First-principles data

r2SCAN predicts that monoclinic Sr₂Ca₃Ag₄ (P2₁/c, No. 14) has a density of electronic states at ε_F of 0.56 per eV per atom.

r2SCAN gives orthorhombic Sc₂PdPt₂Zn (Ibam, No. 72) a modulus of the palladium nuclear quadrupole coupling e²Qq/h of 53.8 MHz, a highest-frequency Pd NQR line of 16.0 MHz, a V_zz at the Zn nucleus of 2.80 ×10²¹ V/m², an asymmetry parameter η of the Zn EFG tensor of 0.41, a modulus of the zinc nuclear quadrupole coupling e²Qq/h of 8.27 MHz and a highest-frequency Zn NQR line of 2.41 MHz.

HSE06 predicts that cubic Rh₃Sb (Pm3̄m, No. 221) has a calculated VBM–CBM gap of 0.00 eV.

r2SCAN gives La6Ge3N2 (I4/mmm) a mean atomic volume of 27.3 A^3/atom.

r²SCAN+rVV10 gives monoclinic La₁₂CoNi₉Ir₂Al₁₂ (Pm, No. 6) a bulk modulus B of 85 GPa.

GW (G0W0@r²SCAN) predicts that Mg2TeSe (R3m) has a calculated minimum direct energy gap of 3.54 eV, a quasiparticle residue at the top of the valence band of 0.79, a renormalisation factor Z at the conduction-band minimum of 0.82, a calculated energy gap including spin-orbit interaction of 3.28 eV and a calculated E_g^dir (with SOC) of 3.28 eV.

r²SCAN+U+rVV10 and HSE06 predicts that monoclinic C₄H₆Mn₂O₆ (P2₁/c, No. 14) has an electronic part of the relative permittivity (ε_el) of 2.70, a vibrational part of the static dielectric constant of 3.32, an index of refraction (n) of 1.64, a n_max − n_min of 0.105, a normal-incidence reflectivity from ε_∞ of 0.059 and an electronic dipole polarizability of 14.7 Å³ per formula unit.

PBEsol predicts that tetragonal CuZr₂Sb₃ (P4̄m2, No. 115) has a D(E) averaged from about 0.2 eV below to about 0.2 eV above E_F of 0.588 states/eV per atom.

r²SCAN+D4 predicts that trigonal Sb₄Si₂Te₃ (P3̄m1, No. 164) has a density ρ of 5.54 g/cm³ and a DOS at the Fermi level of 0.004 per eV per atom.

PBEsol predicts that Ca-site Sb (Sb_Ca) in monoclinic K₂CaHfSe₄ (P2/m, No. 10) (1 in 4) has a substitution energy E_sub of 3.90 eV.

r²SCAN+rVV10 gives orthorhombic Sc₂SbS (Pnma, No. 62) an elongation of the Wulff shape of 1.05, a Wulff shape flatness of 1.03, a Wulff area ratio A_{hkl}/A_total for the dominant form of 25 %, a weighted surface energy of the Wulff shape of 1.13 J m⁻², a formation energy of a 5 nm nanoparticle of -1.459 eV per atom and a Wulff crystal sphericity of 0.96.

r2SCAN gives collinsite (Ca₂Mg(PO₄)₂·2H₂O) an electron effective mass m* of 0.50 m0.

PBEsol gives orthorhombic MgCd₃STe₃ (Amm2, No. 38) (remark: without LO-TO splitting) a highest-frequency Γ mode without LO–TO splitting of 274 cm^-1.

r2SCAN predicts that tetragonal GeS₂ (I4̄2d, No. 122) has a mean atomic volume of 24.2 A^3/atom. In experiments on it, the volume is 22.88 Å³/atom (diffraction).

r²SCAN with HSE06 band edges predicts that the Ca self-interstitial (Caᵢ) in hexagonal CaCuP (P6₃/mmc, No. 194) (remark: further charges may be stable) has an ε(2+/+) − E_v of 0.28 eV, an E_c − ε(2+/+) of 0.14 eV, an ε(+/0) − E_v of 0.38 eV and a donor ionization energy (+/0) of 0.03 eV.

PBEsol gives tetragonal Cd₂HgSSe₂ (I4̄m2, No. 119) a formation energy per atom of -0.45 eV per atom.

r2SCAN predicts that MnFe2Si (Fm-3m) (+2.4% shear strain between [110] and [001]) has a lowest zone-center optical phonon frequency (negative if imaginary) of 255.3 cm^-1.

r2SCAN gives pseudowollastonite-type SrGeO3 (C2/c) a m_e* (⊥ ab) of 0.45 m0, an electron effective mass along the a axis of 0.46 m0 and an electron effective mass along [010] of 0.46 m0.

r2SCAN gives cubic Ca₂NH (Fd3̄m, No. 227) an E(VB) − E(VB−1) of 0.00 eV.

r²SCAN+U predicts that CoNb2O6 (Pbcn) (at 300 K) has a 100 × F_cubic/F_harmonic at classical thermal displacements of 15, a 100 × τ_4ph⁻¹/τ_total⁻¹ for heat-carrying modes of 4 and a percentage contribution of tunneling to thermal conductivity of 12.

r2SCAN gives rhombohedral NaBa₂AgBr₆ (R3, No. 146) a mean atomic volume of 34.8 A^3/atom.

PBEsol predicts that In3SbSe2 (I4/mmm) (+0.8% uniaxial strain along [110]) has a lowest zone-center optical phonon frequency (negative if imaginary) of 24.74 cm^-1.

PBEsol gives InGa3P2Sb2 (R3m) a lowest zone-center optical phonon frequency (negative if imaginary) of 27.46 cm^-1.

r2SCAN gives trigonal Sc₂ZrRu₃ (P3̄m1, No. 164) an interband ε_2 at 0.5 eV of 51, an interband ε_2 at 0.75 eV of 20, an interband ε_2 at 1 eV of 7.5, an interband ε_2 at 1.25 eV of 5.9, an interband ε_2 at 1.5 eV of 12 and an interband ε_2 at 2 eV of 17.